Calculated properties

crystal; space group; system; measured; functional; volume [Å³ per atom]
Ca6Ag16P; Im-3m; -; -; r2SCAN; 21.4
ScPd; Pm-3m; -; volume = 17.69 Å³/atom (diffraction); r2SCAN; 17.9
Sc3Pu(BO3)4; C2; -; -; r2SCAN; 11.0
SrCaAg2Ni2Si4; C222; -; -; MACE-MPA-0 (machine-learned potential); 18.0
K2MgBr2I2; I4/mmm; -; -; LDA; 32.4
Sc2ZnAl; P4/mmm; -; -; r2SCAN+D3(BJ)-ATM+SOC; 18.6
Sr2Au7In; P-4m2; -; -; r2SCAN; 23.1
Sc5In2N7; C2/m; C2/m order with 38% unlike pairs; -; PBEsol; 11.6
V2W3O14; Cm; -; -; r2SCAN+D4; 13.7
In2GaAl2As5; I-4m2; -; -; OFR2; 24.7
GeSiB2As4O13; P1; -; -; HSE06; 19.5
Hf3Te2; I4/mmm; -; -; HSE06+D3(BJ); 22.9
MgPd12Au3; P4/mmm; -; -; r2SCAN; 15.4
W5Mo; P-3m1; -; -; SCAN+rVV10; 15.6
MgZnS2; P3m1; -; -; HSE06; 19.5
NbO2; Pbca; -; NbO2 (I41/a): volume = 11.71 Å³/atom (diffraction); r2SCAN; 11.7